orthorhombic FeO3Pt [Cmmm] was studied in r²SCAN, where its largest spin moment on one atom equals 3.752 μB.
trigonal CrGdO6Po [P-31c] was studied in r²SCAN, where its largest spin moment within a sphere equals 6.87 μB and its best other order less best altermagnet equals -35 meV per magnetic atom.
Experiment gives BO3Sc (R-3c) a thermal conductivity of 23 W/(m K) (along c, 300 K, absolute steady-state longitudinal heat flow). calcite-type BO3Sc (temperature: 300) was studied in Boltzmann equation in r²SCAN, where its mean lattice thermal conductivity at 300 K by the Boltzmann equation in r2SCAN equals 17.94 W/(m K), its lattice thermal conductivity in its worst direction at 300 K by the Boltzmann equation in r2SCAN equals 17.13 W/(m K), its ratio of the best direction's lattice thermal conductivity to the worst's at 300 K by the Boltzmann equation in r2SCAN equals 1.07, its mean width of the phonons, as a share of their frequency, at 300 K by the Boltzmann equation in r2SCAN equals 1.09 % and its share of the lattice thermal conductivity that is tunnelling between modes at 300 K by the Boltzmann equation in r2SCAN equals 2.29 %.
tetragonal Ca2Ge4Ir3Ti [P-4m2] was studied in r²SCAN, where its elastic constant (C11) equals 145 GPa, its elastic constant (C12) equals 106 GPa, its elastic constant (C13) equals 118 GPa, its elastic constant (C33) equals 190 GPa, its elastic constant (C44) equals 38.9 GPa and its elastic constant (C66) equals 38.9 GPa.
orthorhombic AsHfNb2 [Cmcm] was studied in r²SCAN, where its electrons per atom (filled shells, As 4p) equals 3.6 and its band centre from the Fermi level (filled shells, As 4p) equals -4.64 eV.
Within r²SCAN+rVV10, orthorhombic BaCuSbSe3 [Pbam] is found to have an electron density of states mass of 0.54 m_e, an effective density of conduction states at 300 K of 1e+19 per cm³, a distance to the next conduction band of 0.23 eV, a hole mass of 2.5 m_e, a hole density of states mass of 3.6 m_e and an effective density of valence states at 300 K of 1.7e+20 per cm³.
Within r²SCAN, tetragonal AlBa4Zn5 [I4mm] is found to have a magnetisation of 0.035 T and a spin polarisation at Fermi level of 68 %.
Within r²SCAN, a Hf/α-Ga2O3 (0001) Schottky junction is found to have an interface energy of -4.54 J/m².
Within HSE06, monoclinic Ge4Ni3Pt [Pm] is found to have an energy of formation of -0.40 eV per atom.
Within r²SCAN+rVV10 shifted to the HSE06 gap, CsAgTcCl6 [P-31c] is found to have a refractive index at 589 nm (across c) of 1.98 and a refractive index at 589 nm (along c) of 1.84.
Within HSE06, orthorhombic P2Rb2Si [Ibam] is found to have a theoretical band gap of 1.96 eV.
Within PBEsol+D3(BJ), monoclinic Ba4GeSiTe8 [Pm] (remark: doubtful: it includes the strain energy of another functional's geometry) is found to have an energy of formation of -0.99 eV per atom.
Within r²SCAN+rVV10 shifted to the HSE06 gap, Na2Ag2CaCl6 [C2/m] is found to have a refractive index at long wavelengths of 1.75, an electronic permittivity of 3.08, a refractive index at 589 nm of 1.78, a birefringence at long wavelengths of 0.006, a birefringence at 589 nm of 0.007 and a Abbe number of 42.
Within r²SCAN+rVV10, tetragonal BeP2Sn [I-42d] is found to have a shear modulus of 55 GPa and a Young's modulus of 135 GPa.
In experiments on CaMn2O4 (Pbcm), the density is 4.63 g/cm³ (marokite, calculated from X-ray cell). Within r²SCAN+U, orthorhombic CaMn2O4 [Pbcm] is found to have a density of 4.64 g/cm³ and an energy above competing phases of -47 meV/atom.
tetragonal BNNiSc [P4/nmm] was studied in r²SCAN, where its elastic constant (C11) equals 313 GPa, its elastic constant (C12) equals 165 GPa, its elastic constant (C13) equals 130 GPa, its elastic constant (C33) equals 447 GPa, its elastic constant (C44) equals 110 GPa and its elastic constant (C66) equals 163 GPa.
Within the study of doping limits (r²SCAN, against HSE06's band edges), hexagonal GaNO2Zn2 [P63mc] is found to have a p-type doping limit above the valence-band top of 2.16 eV and a n-type doping limit below the conduction-band bottom of -0.72 eV.
MoSi2-type PdTi2 was studied in r²SCAN (remark: without LO-TO splitting), where its top optical phonon equals 316 cm⁻¹.
Within r²SCAN with HSE06 band edges, O vacancy in MoO3 [Pna21] (site 4a at 0.2 0.29 0.46) (remark: further charges may be stable) is found to have a unpaired electrons (charge +2) of 0.00 and a unpaired electrons (charge +1) of 1.
Y2Fe2Ni15 [R-3m] was studied in r²SCAN, where its states at the Fermi level per eV per atom of its element (Y 4d) equals 0.36, its states at the Fermi level per eV per atom of its element (Fe 3d) equals 0.69 and its states at the Fermi level per eV per atom of its element (Ni 3d) equals 0.88.
Within r²SCAN, tetragonal Al2As4BeSi [I-4] is found to have an electronic permittivity by r2SCAN of 8.99.
Ca3B2N4 [Immm] was studied in r²SCAN, where its hole mass (along b) equals 0.52 m_e, its hole mass (along c) equals 2.1 m_e and its hole mass (along a) equals 2.9 m_e.
The (11-1) surface of MgGa2TeO6 [C2/c] (ending in GaO over MgO, from the bulk band edges) was studied in HSE06, where its surface electron affinity equals 2.63 eV.
Electron transport in orthorhombic AsCdPSi [I212121] was studied in HSE06 + spin-orbit coupling, where its Seebeck coefficient at 600 K (doping 1e+18 per cm³) equals -495 μV/K, its Seebeck coefficient at 600 K (doping 1e+19 per cm³) equals -306 μV/K, its Seebeck coefficient at 600 K (doping 1e+20 per cm³) equals -155 μV/K and its Seebeck coefficient at 600 K (doping 1e+21 per cm³) equals -72 μV/K.
Within r²SCAN, tetragonal Ag4MgZn4 [I4/mmm] is found to have an electron phonon coupling lambda of 0.38, a three lowest branches share of lambda of 27 %, a superconducting temperature of 0.12 K, a superconducting temperature anisotropic of 0.15 K, a superconducting temperature by McMillan's formula of 0.14 K and a superconducting temperature by Allen and Dynes formula of 0.14 K.
rhombohedral AgK3Se2 [R-3c] was studied in r²SCAN+rVV10, where its electrons per atom (filled shells, K 3p) equals 6.0, its band centre from the valence band top (filled shells, K 3p) equals -13.24 eV, its electrons per atom (filled shells, Ag 4d) equals 9.8, its band centre from the valence band top (filled shells, Ag 4d) equals -3.33 eV, its electrons per atom (filled shells, Se 4p) equals 5.2 and its band centre from the valence band top (filled shells, Se 4p) equals -0.73 eV.
A (001) slab of tetragonal BaS3 [P-421m] (2 S termination above S) was studied in r²SCAN+rVV10, where its filled surface states above valence top equals 0.40 eV and its tensile surface stress averaged over directions equals 0.4 N/m.
Within r²SCAN, V5CrAl2 [I4/mmm] is found to have a log moment slope with log volume of 3.82 and a hydrostatic bulk modulus of 155 GPa.
orthorhombic Cu2Pd5Ti [Pbam] was studied in r²SCAN, where its absorption of a small sphere in water (400 to 700 nm) equals 12 μm²/μm³ and its absorption of a small sphere in water (700 to 1350 nm) equals 2.8 μm²/μm³.
Within r²SCAN+rVV10, monoclinic AgCuSnTe3 [P21/m] is found to have a plasma frequency of 3.63 eV, a rms Fermi velocity of 5.29 ×10⁵ m/s, a resistivity times mean free path of 21.6 ×10⁻¹⁶ Ω m², a lowest plasma frequency of 2.91 eV, a highest plasma frequency of 3.99 eV and a resistivity times mean free path along best axis of 18.0 ×10⁻¹⁶ Ω m².
triclinic CoK4P2S8 [P-1] was studied in r²SCAN+rVV10, where its energy above hull equals 34 meV/atom, its cohesive energy equals 3.66 eV/atom and its density equals 2.36 g/cm³.
orthorhombic NpPb2S5Zn [Cmc21] was studied in r²SCAN, where its volume equals 24.3 Å³ per atom.